Simulation summary

r2SCAN+rVV10 run on Na2UO4 in Cmmm finished: cell volume per atom = 15.8 Å³/atom [measured: Na2UO4 (Pccn): volume = 14.49 Å³/atom (diffraction)]